Computed values

- MgTe (magnesium telluride) (R-3m): r2SCAN+rVV10 distance to the next valence band 0.49 eV
- UNiGa5 (P4/mmm), (113) surface: r2SCAN work function 3.94 eV
- Mo2Ba3O8 (C2): r2SCAN+U highest phonon frequency 836 cm-1, highest longitudinal phonon frequency at gamma 836 cm-1, mean phonon frequency 286 cm-1, Debye temperature of the mean phonon frequency 549 K, widest phonon gap 277 cm-1, zero point energy 53.2 meV/atom
- Zr3HfSb2P2 (P3m1): r2SCAN nearest neighbours (Hf–P) 2.58 Å, nearest neighbours (Zr–P) 2.60 Å, nearest neighbours (Hf–Sb) 2.93 Å, nearest neighbours (Zr–Sb) 2.96 Å
- TiHfCd2O6 (R3), +3% strain along the [0001] axis, no transverse cell relaxation: PET-OMat-S (machine-learned potential) energy relative to the unstrained cell 6.255 meV/atom, uniaxial stress, positive in tension 5.062 GPa
- Ti2Te3 (R-3c): r2SCAN+rVV10 states at the Fermi level per eV per atom of its element (Ti 3d) 0.94, states at the Fermi level per eV per atom of its element (Te 5s) 0.002, states at the Fermi level per eV per atom of its element (Te 5p) 0.042
- Cr3Al2CuS8 (R3m): r2SCAN rms displacement at 298 K (Cu, c) 0.097 Å, rms displacement at 298 K (Cu, perpendicular to c) 0.096 Å, rms displacement at 298 K (Al, c) 0.078 Å, rms displacement at 298 K (Al, perpendicular to c) 0.082 Å, rms displacement at 298 K (Cr, c) 0.073 Å, rms displacement at 298 K (Cr, perpendicular to c) 0.073 Å
- amorphous lead titanium tellurium oxide (Pb/(Pb+Ti+Te) = 0.24, Ti/(Pb+Ti+Te) = 0.17): r2SCAN (remark: a learned potential made the glass) static dielectric constant 22.203
- CsCl-type AuSc: AM05 energy of formation -0.80 eV per atom [measured: formation enthalpy -152 kJ/mol]
- Ni2MgRb3F9 (P-3m1): r2SCAN+U largest spin moment within a sphere 1.76 μB
- MnSrF6 (R-3m), (01-12) surface, top layer F, then 2 F: r2SCAN+U moment within spheres of topmost atoms (Mn) 2.43 μB
- BiCaO2Cl (P21/m): r2SCAN electron Frohlich coupling 3.30, electron polaron binding 150 meV, electron polaron mass 2.0 m_e, hole Frohlich coupling 4.33, hole polaron binding 200 meV, hole polaron mass 4.8 m_e
- ReLu2C2 (Pnma): r2SCAN energy of formation -0.59 eV per atom
- TiTl2KCl6 (P-1): r2SCAN+U+rVV10 effective density of valence states at 300 K 2.1e+20 per cm³, distance to the next valence band of its spin 1.44 eV, distance to the valence top of the other spin 1.44 eV
- alpha-quartz silica, nitrogen substitutional on oxygen next to a sodium interstitial defect: HSE06 (remark: shallow levels aren't counted) highest stable charge 1 e
- Mo3NaS3 (P63/m): r2SCAN mean Bader charge (Na) 0.89 e, mean Bader charge (Mo) 0.75 e, mean Bader charge (S) -1.05 e
- Pu4PaO10 (I4/m): r2SCAN+U magnetisation 0.99 T, spin polarisation at Fermi level 100 %
- corundum (alumina): r2SCAN, at 300 K with vibrations volume at 300 K with vibrations by r2SCAN 8.60 Å³ per atom [measured: volume 8.50 Å³/atom (diffraction)]
- film of CsCl-type PrHg(110) on cubic BAs(110): r2SCAN+rVV10 shortest distance across 2.56 Å, interface dipole -1.76 eV
- PaTl4Se4 (C2/m): HSE06 calculated least direct gap 1.80 eV
- Pd5Co2SiGe3 (P3m1): r2SCAN (remark: doubtful: it includes the strain energy of another functional's geometry) energy of formation -0.18 eV per atom
- Ga2PdZr2 (P4/mbm): r2SCAN shear modulus 64.6 GPa, Young's modulus 167 GPa, Poisson ratio 0.30, density 7.91 g/cm³, hydrostatic bulk modulus 136 GPa, universal anisotropy index 1.4
- Bi4S3Te3 (Cm), +1.5% biaxial strain parallel to (0001): r2SCAN+D3(BJ) hole mass (harmonic mean over directions) 1.332 m_e, energy relative to the unstrained cell 3.554 meV/atom, mean in-plane stress, positive in tension 1.249 GPa
- orthorhombic bismuth tantalate: r2SCAN mean linear thermal expansion (1000 K) 4.5 ppm/K, mean linear thermal expansion (1300 K) 4.6 ppm/K